Calculated properties

FeB₂ (#62), at 5 gigapascals
functional: DFT-HSE06
theoretical lowest direct band-gap energy E_dir: 1.437 eV

La₂Ni₄GaSn₃ (#115)
functional: DFT-r2SCAN
per-atom electron population of the occupied La(5d) states: 2.2
DOS-weighted average of E − E_F over occupied La 5d states: -2.38 eV
per-atom electron population of the occupied La(4f) states: 0.2
DOS-weighted average of E − E_F over occupied La 4f states: -1.61 eV
per-atom electron population of the occupied Ni(3d) states: 8.9
DOS-weighted average of E − E_F over occupied Ni 3d states: -1.69 eV

RbRhS₂ (#164)
functional: AM05
electron effective mass: 0.43 mₑ

TiRu₅Si₄ (#123)
functional: DFT (LDA)
remark: doubtful: it includes the strain energy of another functional's geometry
E_f: -0.71 eV atom⁻¹

dolerophanite (Cu₂O(SO₄))
functional: r2SCAN+rVV10
cell length a: 9.288 Å
unit-cell parameter b: 6.262 Å
lattice parameter c: 7.558 Å
β: 121.83 °
experimental value: a = 9.37, b = 6.319, c = 7.639 Å (on the paper's own axes)

CoGa₂Al (#63)
functional: DFT-r2SCAN
C44: 62.8 GPa
C55: 101 GPa
C66: 72.9 GPa

CuAl₃P₂Se₂ (#115), H interstitial (Hᵢ)
functional: r2SCAN with HSE06 band edges
(-/+) defect level above the top of the valence band: 0.79 eV
(-/+) defect level below the bottom of the conduction band: 1.11 eV

Na₄LiPa₃Se₈ (#166)
functional: r2SCAN+rVV10
local magnetic moment on Pa: 1.11 Bohr magnetons

La₂RuAl (#8)
functional: DFT-r2SCAN
average volume of lanthanum atoms by Bader partitioning: 34.6 Å³
average volume of ruthenium atoms by Bader partitioning: 32.6 Å³
average volume of aluminum atoms by Bader partitioning: 16.4 Å³

monolayer In2Se3-oct stacked on monolayer HfNI
functional: r2SCAN+rVV10
remark: unreliable, as it has next to no gap
E_bind: 15.1 meV/Å^2
separation between the two sheets: 3.64 Å

hexagonal Ta₂N (#162)
functional: Eliashberg theory (on r2SCAN's linear response, with PBEsol's spin-orbit correction)
λ⟨ω²⟩ (r2SCAN, with any SOC correction): 274 meV²
logarithmic moment ω_log of the Eliashberg spectral function at the r2SCAN level, after any spin-orbit correction: 16.6 meV

Rb3USb3Se8 (R-3m)
functional: r2SCAN+rVV10
average volume of rubidium atoms by Bader partitioning: 29.1 Å³
average volume of uranium atoms by Bader partitioning: 21.0 Å³
average volume of antimony atoms by Bader partitioning: 22.4 Å³
average volume of selenium atoms by Bader partitioning: 36.6 Å³